Calculated properties

SnAt2 [P63mc], sheet, 1 layer by PBEsol => direction-averaged hole mass m<sub>h</sub> (harmonic mean) 0.743 m_0
ordered In<sub>0.5</sub>Ga<sub>0.5</sub>Te [I4/mcm] by PBEsol => volume per atom 28 Å³ per atom
MgP<sub>2</sub>O<sub>6</sub> [C2/c], conduction electrons by HSE06 + SOC => Seebeck coefficient at 300 K and a carrier concentration of 1e+18 cm⁻³ -406 μV/K, Seebeck coefficient at 300 K and a carrier concentration of 1e+19 cm⁻³ -215 μV/K, Seebeck coefficient at 300 K and a carrier concentration of 1e+20 cm⁻³ -69 μV/K
Cs<sub>2</sub>BeHfSe<sub>4</sub> [Fddd] by r²SCAN+rVV10 => convex hull distance ΔE<sub>hull</sub> 53 meV per atom, cohesive energy 4.27 eV/atom, density ρ 4.74 g cm⁻³, E<sub>form</sub> (SOC) -1.400 eV/atom
La<sub>3</sub>Y<sub>2</sub>Co<sub>2</sub> [C2/m] by r²SCAN => shear modulus of elasticity 18.3 GPa, tensile modulus 46.9 GPa, Poisson's coefficient ν 0.28, density ρ 6.00 g cm⁻³, bulk modulus of elasticity 35.6 GPa, A<sub>U</sub> 0.62
RuAl<sub>3</sub> [P4<sub>2</sub>/mnm] by r²SCAN => electric field gradient (EFG) V<sub>zz</sub> at ruthenium nuclei -2.60 ×10²¹ V/m², Ru-site field-gradient asymmetry parameter 0.86, absolute value of eQV_zz/h at the ruthenium nucleus 28.9 MHz, highest ν<sub>NQR</sub>(Ru) 7.81 MHz
Pb<sub>4</sub>Cd<sub>2</sub>Se<sub>5</sub>Te [P-3m1] by PBEsol => C<sub>33</sub> 82.20 GPa, C<sub>44</sub> 34.82 GPa, Hill-averaged Poisson ratio 0.300, longitudinal wave velocity of the polycrystalline aggregate 3.375 km/s, shear sound speed (polycrystalline) 1.803 km/s, Debye temperature from elastic constants 199.8 K
MgV4O10 [Amm2], start: HSE06 by spin-polarised G₀W₀@HSE06 (with r²SCAN+U's spin-orbit coupling added) => E<sub>g</sub> (HSE06+G0W0+SOC) 2.47 eV, splitting between majority- and minority-spin CBMs (HSE06-based G0W0, SOC included) 0.00 eV, onset of unoccupied d states measured from E<sub>C</sub> (G0W0+SOC, HSE06 starting point) 0.00 eV
SnBSe<sub>3</sub> [P1] by r²SCAN+rVV10 and r²SCAN (remark: signs depend on the cell's orientation) => piezo constant e11 0.19 C/m2, piezo constant e12 -0.14 C/m2, piezo constant e13 0.44 C/m2, piezo constant e14 -0.15 C/m2, piezo constant e15 0.22 C/m2, piezo constant e16 0.02 C/m2
Ba<sub>2</sub>CaPd<sub>4</sub>Bi<sub>3</sub> [P-4m2] by r²SCAN+rVV10 => electric field gradient (EFG) V<sub>zz</sub> at barium nuclei 3.51 ×10²¹ V/m², Ba-site field-gradient asymmetry parameter 0.87, absolute value of eQV_zz/h at the barium nucleus 20.0 MHz, highest ν<sub>NQR</sub>(Ba) 11.2 MHz, electric field gradient (EFG) V<sub>zz</sub> at calcium nuclei 3.42 ×10²¹ V/m², Ca-site field-gradient asymmetry parameter 0.00
I41/amd Sn(101) on Cmcm Hf3AlN(010) by r²SCAN+rVV10 => work of separation 3.25 J m-2, minimum atom–atom distance between film and substrate 2.96 Å, contact potential -0.241 eV
SrRhF<sub>5</sub> [C2/c] by r²SCAN shifted to the HSE06 gap => refractive index along the b axis at 589 nm 1.56, refractive index at 589 nm normal to the bc plane 1.58, RI at 589 nm (along c) 1.71
Ga4Al3Sb4As3 [R3m] by PBEsol => heat of formation -0.2 eV/atom
LaZr<sub>15</sub>O<sub>32</sub> [P1] by PBE0 => density ρ 5.81 g cm⁻³, energy relative to competing phases 54 meV per atom
BiSbS3 [Pnma] by r²SCAN+rVV10 and r²SCAN => Fröhlich polaron constant α of conduction electrons 1.17, electron polaron binding energy 29 meV, electron polaron effective mass 0.43 m_0, mean LO phonon frequency ω<sub>LO</sub> 26 meV
EuGe<sub>2</sub> [Cmmm], (110) facet, top layer Ge, then Eu by r²SCAN => average surface stress (f<sub>xx</sub> + f<sub>yy</sub>)/2 (positive in tension) 0.1 N/m
Zr<sub>3</sub>Mn<sub>2</sub>Cu [P4/mmm] by r²SCAN => shear modulus of elasticity 38.0 GPa, tensile modulus 100 GPa, Poisson's coefficient ν 0.32, density ρ 6.69 g cm⁻³, bulk modulus of elasticity 91.6 GPa, A<sub>U</sub> 1.3
Nd<sub>4</sub>MgRu [F-43m] by r²SCAN => NN Nd–Ru separation 2.83 Å, distance between nearest magnesium atoms 3.11 Å, NN Nd–Mg separation 3.44 Å
Zr<sub>0.52</sub>Hf<sub>0.27</sub>Sr<sub>0.21</sub>O<sub>1.39</sub>N<sub>0.27</sub> glass by r²SCAN+rVV10 (remark: a learned potential made the glass) => density ρ 6.257 g cm⁻³, tensile modulus 122.385 GPa, average cation coordination 6.260, mean bond length 2.245 Å, ΔE<sub>f</sub> -3.271 eV/atom
InSbS<sub>3</sub> [Pnma], (101) facet, top layer Sb, then S and S by r²SCAN+rVV10 => outward displacement of the outermost Sb atoms relative to the slab centre -0.20 Å
MgHgSn<sub>2</sub>P<sub>4</sub> [I-4], C dopant on a P site (C<sub>P</sub>), in the growth that favours it most by r²SCAN+rVV10 with HSE06 band edges => midgap formation energy 2.76 eV
Ca<sub>2</sub>CuO<sub>3</sub> [Immm] by B3LYP => a-axis lattice constant 3.292 Å, unit-cell edge length b 3.802 Å, c-axis lattice parameter 12.299 Å [lab value: a = 3.259, b = 3.779, c = 12.239 Å (diffraction, on the paper's own axes)]
Mg<sub>3</sub>Pt [P6<sub>3</sub>cm] by r²SCAN => average atomic basin volume of magnesium from Bader analysis 7.2 Å3, average atomic basin volume of platinum from Bader analysis 53.5 Å3
RuBe<sub>2</sub> [P6<sub>3</sub>/mmc] by r²SCAN => unscreened plasma frequency 4.07 eV, Fermi velocity v<sub>F</sub> (rms) 3.16 ×10⁵ m/s, λ × ρ<sub>0</sub> 10.4 ×10⁻¹⁶ Ω m², min. plasma freq. 3.95 eV, ω<sub>p</sub>,max 4.14 eV, ρλ product along the best axis 10.3 ×10⁻¹⁶ Ω m²